First-principles data

## CaSO4 (I41/amd)
DFT-PBEsol results
lowest ω_opt(Γ) (< 0 if imaginary): 86.09 cm-1
α_V/3 (300 K): 11.03 ppm/°C
linear thermal expansivity normal to the c-axis at 300 K: 11.77 ppm/°C
linear expansion coefficient α_∥c at 300 K: 9.551 ppm/°C
Grüneisen parameter at 300 K: 1.099
C_p at 300 K: 100.80 J/(mol K)
measured: CaSO4 (Cmcm): linear thermal expansion coefficient = 12.3 10⁻⁶/K (295 K, high-temperature X-ray powder diffraction), linear thermal expansion coefficient = 16 10⁻⁶/K (293 to 873 K); CaSO4 (anhydrous, Cmcm): heat capacity = 99.6 J/(mol K) (298 K)

## Ba3Rh2Zn4 (C2/m)
DFT-r2SCAN results
hull distance: 93 meV atom⁻¹
cohesive energy: 2.83 eV/atom
N(E_F): 0.53 per eV per atom
Sommerfeld parameter γ from the bare DOS at E_F: 11.16 mJ/(mol K²)
mass per unit volume: 6.23 g/cm³

## Sr2NiZn7 (P-4m2)
DFT-r2SCAN results
hull distance: 65 meV atom⁻¹
cohesive energy: 2.05 eV/atom
N(E_F): 0.53 per eV per atom
Sommerfeld parameter γ from the bare DOS at E_F: 12.5 mJ/(mol K²)
mass per unit volume: 5.91 g/cm³

## TiAsS4 (P2/m)
PBEsol+DMFT results
electronic specific heat coefficient: 5.352 mJ/(mol K²)

## Sr2MnGaO5 (Ima2)
r2SCAN+U results
constant-volume heat capacity at 50 K: 30.6 J/(mol K)
constant-volume heat capacity at 100 K: 83.7 J/(mol K)
constant-volume heat capacity at 200 K: 150.3 J/(mol K)
constant-volume heat capacity at 298 K: 180.9 J/(mol K)
constant-volume heat capacity at 600 K: 211.5 J/(mol K)
constant-volume heat capacity at 1000 K: 219.6 J/(mol K)

## Ti2Pd2Pt5 (C2/m)
DFT-r2SCAN results
hull distance: 84 meV atom⁻¹
cohesive energy: 5.82 eV/atom
N(E_F): 0.60 per eV per atom
Sommerfeld parameter γ from the bare DOS at E_F: 12.87 mJ/(mol K²)
mass per unit volume: 15.69 g/cm³
ΔH_f (incl. SOC): -0.695 eV/atom

## YMn2Al5 (I4/mmm)
DFT-r2SCAN results
hull distance: 59 meV atom⁻¹
cohesive energy: 3.92 eV/atom
N(E_F): 0.31 per eV per atom
Sommerfeld parameter γ from the bare DOS at E_F: 5.92 mJ/(mol K²)
mass per unit volume: 4.17 g/cm³

## Tm3Cu4Sn4 (C2/m)
DFT-r2SCAN results
remark: 4f levels left out
hull distance: 25 meV atom⁻¹
N(E_F): 0.21 per eV per atom
Sommerfeld parameter γ from the bare DOS at E_F: 5.4 mJ/(mol K²)
mass per unit volume: 9.36 g/cm³
ΔH_f (incl. SOC): -0.529 eV/atom